Computed values

| crystal | space group | case | method | result | measured |
|---|---|---|---|---|---|
| monoclinic Na4CuNi3O8 | C2/m, No. 12 | - | r2SCAN+U | mean atomic volume 10 Å^3/atom | - |
| NaCaSb | P63/mmc | - | r2SCAN+rVV10 | net spin moment 0.0 μ_B/atom | - |
| monoclinic C4OS5 | P2_1, No. 4 | - | hybrid DFT (HSE06) | calculated direct gap Eg^dir 2.48 eV | - |
| monoclinic Mg2CdO3 | C2/m, No. 12 | (100) facet, film thickness 13.2 Å | revPBE | calculated electronic band gap 1.9 eV | - |
| alpha-Ta2C | - | -3.6% biaxial strain parallel to (0001), zero out-of-plane strain | DFT (r2SCAN) | lowest zone-center optical phonon frequency (negative if imaginary) 135.2 cm-1; ab-plane electron-phonon resistivity at 300 K 12.59 μΩ-cm; e-ph resistivity at 300 K (I ∥ c) 11.58 μΩ-cm; λ 0.192; electronic mean free path ℓ at 300 K 19.53 nm | unstrained Ta2C (P-3m1): resistivity 49 μΩ cm (293 K) |
| cubic CsRbCaZnBr6 | F-43m, No. 216 | - | PET-MAD-S 1.6 (machine-learned potential) | isotropic shear modulus μ (Hill approximation) 12.81 GPa; aggregate Young's modulus Y (VRH) 33.06 GPa; maximum phonon frequency at Γ (simulation cell) 203.2 cm-1 | - |
| D019 Fe3Ge | P6_3/mmc, No. 194 | - | DFT (PBE) | ρ_calc 8.28 g cm⁻³; decomposition energy (negative if stable) 8 meV per atom; E_coh 4.71 eV/atom; D(EF) 0.54 per eV per atom | - |
| monoclinic TlCuFe2S4 | Cm, No. 8 | - | DFT (r2SCAN) | mean atomic volume 25 Å^3/atom | - |
| Sb2Se2Te | R-3m | sheet, 2 layers | SevenNet-l3i5+D3(BJ) (machine-learned potential) | cleavage energy Ecl 0.4 J m⁻² | - |
| cubic Cs2HfCl6 | Fm-3m, No. 225 | - | DFT (PBE) | ρ_calc 3.51 g cm⁻³; decomposition energy (negative if stable) -100 meV per atom; E_coh 3.90 eV/atom | density 3.9 g/cm³ (single crystal) |
| tetragonal TaNbC2 | P-4m2, No. 115 | - | PET-OMAD-S (machine-learned potential) | formation energy 0.0 eV/atom | - |
| cubic Mg2Ge | - | - | DFT (PBEsol) | mean atomic volume 21 Å^3/atom | - |
| CsNH2 | P21/m | - | r2SCAN+D3 | ρ_calc 3.58 g cm⁻³; decomposition energy (negative if stable) -76 meV per atom | CsNH2 (tetragonal, P4/nmm): density 3.6 g/cm³ |
| TiCoIr2 | P4mm | - | DFT (PBEsol) | mean atomic volume 14 Å^3/atom | - |
| tetragonal GeO2 | - | - | DFT (PBE) | mean atomic volume 10 Å^3/atom | volume 9.20 Å³/atom (diffraction) |
| tetragonal BaMo2P2 | I4/mmm, No. 139 | - | DFT (r2SCAN) | ρ_calc 6.20 g cm⁻³; decomposition energy (negative if stable) 20 meV per atom; E_coh 4.79 eV/atom; D(EF) 0.50 per eV per atom | - |
| double perovskite Sr2CoFeO6 | Fm-3m | - | DFT (r2SCAN) | net spin moment 0.7 μ_B/atom | SrFe0.5Co0.5O3 (alloy, Pm-3m): saturation moment per atom 0.6 μB |
| rhombohedral Tl3La2Cl15 | R32, No. 155 | - | r2SCAN+rVV10 | mean atomic volume 54 Å^3/atom | - |
| rhombohedral TlGaGe2Te2 | R3m, No. 160 | 2D sheet, 1 layer thick | DFT-LDA | cleavage energy Ecl 0.2 J m⁻² | - |
| WSe2, doped with 10^19.85 cm⁻³ Ta, grown at 600 °C with anion share 0.15 | - | - | r2SCAN | decimal logarithm of the hole number density per cubic centimetre 19.85; supersaturation expressed as a chemical potential difference -0.293 eV | - |
| rhombohedral BiFe3O3(TeO3)3 | R3c, No. 161 | - | r2SCAN+U | largest atom-resolved magnetic moment 3.77 Bohr magnetons; magnetization 0.00 T; min(E_non-FM) − EFM -13 meV per magnetic atom | - |
| rhombohedral K3AuSe2 | R-3c, No. 167 | - | r2SCAN+rVV10 | net spin moment 0.0 μ_B/atom | - |
| NaCl-type ErP | - | - | DFT (r2SCAN) | mean atomic volume 22 Å^3/atom | - |
| rhombohedral BiAs9Te6 | R3m, No. 160 | - | r2SCAN+rVV10 | ρ_calc 6.58 g cm⁻³; decomposition energy (negative if stable) 74 meV per atom; E_coh 2.79 eV/atom; D(EF) 0.06 per eV per atom | - |
| orthorhombic Mg2Ag | Pnma, No. 62 | - | DFT (PBE) | ρ_calc 4.34 g cm⁻³; E_coh 2.02 eV/atom; D(EF) 0.33 per eV per atom | - |
| rhombohedral Ti2Te2P | R-3m, No. 166 | 2D sheet, 2 layers thick | rev-vdW-DF2 | cleavage energy Ecl 0.4 J m⁻² | - |
| cubic Sb2Se3 | I-43d, No. 220 | - | DFT (r2SCAN) | ρ_calc 4.49 g cm⁻³; decomposition energy (negative if stable) 80 meV per atom; E_coh 2.74 eV/atom | Sb2Se3 (Pnma): cohesive energy 2.82 eV per atom (heats of formation); Sb2Se3 (orthorhombic, Pnma): density 5.8 g/cm³ |
| monoclinic KCu3Se2 | C2/m, No. 12 | - | DFT (r2SCAN) | ρ_calc 5.47 g cm⁻³; E_coh 3.45 eV/atom | - |
| monoclinic Rb2Co4O7 | C2, No. 5 | - | r2SCAN+U | formation energy -1.3 eV/atom | - |
| monoclinic Ti2WS8 | P2_1/m, No. 11 | - | Boltzmann equation in r2SCAN+rVV10 | κl,avg (300 K, phonon BTE, r2SCAN) 12.58 W/(m·K); fractional contribution of intermode tunnelling to κph at T = 300 K from the phonon Boltzmann equation in r2SCAN 2 %; mean relative phonon linewidth at 300 K (dispersion-corrected r2SCAN) 2.5 % | - |
| monoclinic LiP4 | C2/m, No. 12 | - | DFT (r2SCAN) | mean atomic volume 19 Å^3/atom | - |
| hexagonal SrPd3Be2 | P6/mmm, No. 191 | - | DFT (PBEsol) | ρ_calc 7.69 g cm⁻³; D(EF) 0.29 per eV per atom | - |